formula, symmetry, method, result, experiment
Si5P4H10, P1, r2SCAN meta-GGA, net magnetization 0.00 μB per atom, -
Sr2YTaO6, I4/m, HSE06 hybrid DFT, theoretical minimum direct band gap 5.52 eV; D_calc 6.38 g/cm³; energy above the convex hull of competing phases 16 meV atom⁻¹, "Sr2YTaO6 (P21/c): band gap = 4.7 eV (powder, diffuse reflectance)"